- Ta2P3 [No. 187]: DFT (r2SCAN) density of states within about 0.2 eV of the Fermi energy 0.612 states/eV per atom, intraband plasma frequency ωp (isotropic average) 3.172 eV, bare in-plane plasma frequency ωp,ab 3.409 eV, c-axis Drude plasma frequency 2.634 eV, ρ0λ averaged over transport directions 17.36 10⁻¹⁶ Ω m², ρ0λ within the basal plane 16.42 10⁻¹⁶ Ω m²
- GdPtP [No. 187]: DFT (r2SCAN) (remark: metallic, and in good metals electrons carry most of the heat) Pugh ratio (K/G) 2.54, longitudinal sound velocity 4.33 km s⁻¹, shear sound velocity 2.20 km s⁻¹, average sound speed v_avg 2.47 km s⁻¹, Debye temp. 273 K, minimum phonon thermal conductivity 0.67 W/(m·K)
- TlAuI6 [No. 2]: r2SCAN+rVV10 avg. Bader vol. (Tl) 33.2 Å3, avg. Bader vol. (Au) 23.6 Å3, avg. Bader vol. (I) 42.9 Å3
- PdNF [No. 2]: r2SCAN+rVV10 N(EF) 0.29 per eV per atom
- LaPdPtSi [No. 129]: DFT (r2SCAN) R(450 nm) 41 %, R(550 nm) 45 %, R(633 nm) 44 %, R(650 nm) 43 %
- In2GaN3 [P-3m1], +0.75% uniaxial strain along [0001]: PBEsol0 calculated Eg^dir 2.258 eV
- Fr2CaAt4 [I4/mmm]: an estimate of Ce³⁺'s light (PBEsol ΔSCF and a learned potential's force constants) estimated Stokes shift of the Ce³⁺ emission 0.19 eV, estimated FWHM of each of the two Ce³⁺ emission bands at room temperature 165 meV
- ZnNi2O4 [No. 8]: r2SCAN+U net magnetic moment μ 0.1 Bohr magnetons per atom
- Sr2YMoO6 [P21/c]: r2SCAN+U phonon contribution to the Helmholtz free energy (T = 50 K) 55 meV atom⁻¹, phonon contribution to the Helmholtz free energy (T = 100 K) 53 meV atom⁻¹, phonon contribution to the Helmholtz free energy (T = 200 K) 42 meV atom⁻¹, phonon contribution to the Helmholtz free energy (T = 298 K) 22 meV atom⁻¹, phonon contribution to the Helmholtz free energy (T = 600 K) -78 meV atom⁻¹, phonon contribution to the Helmholtz free energy (T = 1000 K) -267 meV atom⁻¹
- Cu3BSe4 [No. 121]: DFT (r2SCAN) R(450 nm) 9 %, R(550 nm) 5 %, R(633 nm) 42 %, R(650 nm) 48 %
- Ag6ZnGa [No. 187], at 9 gigapascals: DFT (r2SCAN) calculated band-gap energy 0.0 eV
- CaAg2TeSe4 [No. 74]: DFT (PBEsol) Debye characteristic temperature from elastic data 206.6 K
- Cu6Zn2Si [C2/m]: DFT (r2SCAN) worst-axis ρ0λ 11.2 ×10⁻¹⁶ Ω m²
- BaY4Si5O17 [No. 11]: DFT (r2SCAN) ΔE_hull 0.0 meV atom⁻¹, crystal binding energy relative to isolated atoms 6.81 eV atom⁻¹, crystallographic density Dx 4.16 g cm⁻³
- MoAlB MAB phase, Mo 3d core level, reference: molybdenum, in space group 229: DFT (r2SCAN) BE relative to EF 227.84 eV, core-level shift -0.06 eV, initial-state contribution to the core-level shift -0.04 eV, final-state contribution to the core-level shift -0.02 eV
- TlSe-type thallium monosulfide, electron carriers: HSE06 + spin-orbit coupling (S²σ/τ)_max at room temperature 13 ×10¹⁰ W/(m K² s), (S²σ/τ)_max at T = 600 K 41 ×10¹⁰ W/(m K² s), (S²σ/τ)_max at T = 900 K 66 ×10¹⁰ W/(m K² s)